Cd4SSe2Te (space group I-42m) was studied in hybrid DFT (HSE06), where its computed smallest direct gap equals 1.523 eV.
cubic Li3Sb was studied in optPBE-vdW, where its computed smallest direct gap equals 2.393 eV. In the lab, Li3Sb (Fm-3m) shows a smallest direct gap of 3.1 eV (film, optical).
monoclinic Bi2SO6(001) (space group C2/c) (d_slab = 11.7 Å) was studied in HISS, where its computed smallest direct gap equals 5.129 eV.
Within DD-r2SCANH, rhombohedral ScNaTe2 (space group R-3m) is found to have a computed smallest direct gap of 2.187 eV.